Computed values

r²SCAN run on NaTCM (NaC4N3) [No. 2] (remark: without LO-TO splitting) finished: ω_max(Γ) = 2303 cm⁻¹
GGA-PBEsol run on ScGaAl2N4 [P4mm] (remark: without LO-TO splitting) finished: ω_max(Γ) = 745 cm⁻¹
GGA-PBEsol run on NbMo [No. 11] (remark: without LO-TO splitting) finished: ω_max(Γ) = 252 cm⁻¹
GGA-PBEsol run on α-quartz silicon dioxide [No. 152], +2% biaxial strain in the (0001) plane (remark: without LO-TO splitting) finished: ω_max(Γ) = 1147 cm⁻¹; vs observed: unstrained SiO2 (P3221): highest zone-centre phonon 1157 cm⁻¹ (1.5 K, infrared reflectivity fit)